Simulation summary

When RbScS2 [R-3m, rhombohedral] is calculated with PET-OMAD-S (machine-learned potential), the min. optical phonon freq. at Γ (imag. as negative) is 87.64 1/cm, the mean coefficient of linear thermal expansion at room temperature is 16.62 ppm/°C, the linear thermal expansion coefficient perpendicular to the c axis at room temperature is 14.50 ppm/°C, the αc at room temperature is 20.85 ppm/°C, the overall Grueneisen parameter (T = 300 K) is 1.569 and the Cp(300 K) is 94.92 J/(mol K).
We ran a learned potential, harmonic, at constant volume, on a structure that the potential relaxed and DFT didn't on zinc selenite (ZnSeO3) [P2_1/c, monoclinic] and found that its harmonic vibrational heat capacity at T = 298 K using a machine-learning force field (MLFF) is 94.0 J/(mol K).
We ran GGA-PBEsol on Sr3Ga3SiGe2H3 [R3, rhombohedral] and found that its mean coefficient of linear thermal expansion at room temperature is 14.10 ppm/°C, its overall Grueneisen parameter (T = 300 K) is 1.208, its Cp(300 K) is 233.3 J/(mol K) and its entropy (298.15 K) is 330.2 J/(mol K).
We ran LDA on rocksalt lithium hydride (LiH) (remark: doubtful) and found that its mean coefficient of linear thermal expansion at room temperature is 25.75 ppm/°C, its overall Grueneisen parameter (T = 300 K) is 1.080, its Cp(300 K) is 26.66 J/(mol K) and its entropy (298.15 K) is 17.192 J/(mol K). Experimentally, it has a linear thermal expansion coefficient of 34.8 10⁻⁶/K (298 K), a heat capacity of 29 J/(mol K) (298 K) and a standard entropy of 20 J/(mol K) (298.15 K, evaluated compilation).
We ran PBEsol, harmonic on YAgSe2 [P-3m1, trigonal] (element: Ag) and found that its PBEsol first phonon gap edge ratio (upper/lower, 1 if gapless) is 1, its E_ZPE from PBEsol phonons is 21.8 meV/atom, its PBEsol vibrational entropy S_vib at 298 K is 168.4 J/(mol K), its harmonic lattice specific heat at 298 K computed with the PBEsol functional is 96.8 J/(mol K), its average Ag vibrational frequency (PBEsol) is 63 1/cm and its PBEsol rms displacement of Ag along one axis at 298 K is 0.152 Å.
We ran GGA-PBEsol on fcc Ir [Fm-3m] and found that its mean coefficient of linear thermal expansion at room temperature is 6.076 ppm/°C, its overall Grueneisen parameter (T = 300 K) is 2.465, its Cp(300 K) is 24.87 J/(mol K) and its entropy (298.15 K) is 35.02 J/(mol K). When it is measured, the linear thermal expansion coefficient is 6.5 10⁻⁶/K (fcc, 293 to 373 K), the Grüneisen parameter is 2.4 (close-packed), the heat capacity is 25.7 J/(mol K) (fcc, 293 K) and the standard entropy is 36.4 J/(mol K) (fcc, 298 K).
When Ti3SnH2 [P4_2/mmc, tetragonal] (double counting: fixed, kelvin: 600) is calculated with PBEsol+DMFT at 600 K with a fixed double counting, the proportion of states on the magnetic ions at the poorer edge of the DMFT band gap, defined as 0 if the gap is absent or set by a broad band is 0.0 % and the electronic heat capacity coefficient by DMFT is 18.6 mJ/(mol K²).
We ran a learned potential, quasi-harmonic to first order, at constant pressure, on a structure that the potential relaxed and DFT didn't on Pd7Ga3 [C2/m] and found that its Cp at room temperature (MLIP) is 244 J/(mol K).
We ran GGA-PBEsol on In2AlSb3 [P3m1, trigonal] and found that its min. optical phonon freq. at Γ (imag. as negative) is 32.35 1/cm, its mean coefficient of linear thermal expansion at room temperature is 4.204 ppm/°C, its overall Grueneisen parameter (T = 300 K) is 0.483, its Cp(300 K) is 142.86 J/(mol K) and its entropy (298.15 K) is 245.10 J/(mol K).
We ran PBEsol, harmonic on L12 YAl3 [Pm-3m] (element: Al) and found that its PBEsol first phonon gap edge ratio (upper/lower, 1 if gapless) is 1.08, its E_ZPE from PBEsol phonons is 39.6 meV/atom, its PBEsol vibrational entropy S_vib at 298 K is 106.8 J/(mol K), its average Al vibrational frequency (PBEsol) is 224 1/cm, its PBEsol ⟨F⟩ of Al is 85 N/m and its PBEsol rms displacement of Al along one axis at 0 K is 0.0554 Å.
When Zr2RuSi2 [P4/mbm] is calculated with PBEsol, harmonic, at constant volume, the harmonic lattice specific heat at 298 K computed with the PBEsol functional is 110.0 J/(mol K).
When Zr2HfCN2 [I4/mmm] is calculated with GGA-PBEsol, the min. optical phonon freq. at Γ (imag. as negative) is 159.3 1/cm, the mean coefficient of linear thermal expansion at room temperature is 5.725 ppm/°C, the overall Grueneisen parameter (T = 300 K) is 1.681, the Cp(300 K) is 117.96 J/(mol K) and the entropy (298.15 K) is 115.80 J/(mol K).
When half-Heusler LiMgP [F-43m] is calculated with PBEsol, quasi-harmonic to first order, at constant pressure, with the electrons' part, if any, the isobaric heat capacity Cp at room temperature (PBEsol) is 65.7 J/(mol K).
When LaZrP2 [R-3m, rhombohedral] is calculated with a learned potential, quasi-harmonic to first order, at constant pressure, on a structure that the potential relaxed and DFT didn't, the Cp at room temperature (MLIP) is 91.6 J/(mol K).
When Sn3Si5 [P-43m] is calculated with PET-OMAD-S (machine-learned potential), the mean coefficient of linear thermal expansion at room temperature is 3.852 ppm/°C, the overall Grueneisen parameter (T = 300 K) is 0.507, the Cp(300 K) is 176.24 J/(mol K) and the entropy (298.15 K) is 236.40 J/(mol K).
When AgTaO3 [R-3c] is calculated with GGA-PBEsol, the mean coefficient of linear thermal expansion at room temperature is 8.395 ppm/°C, the overall Grueneisen parameter (T = 300 K) is 1.754, the Cp(300 K) is 104.45 J/(mol K) and the entropy (298.15 K) is 137.25 J/(mol K).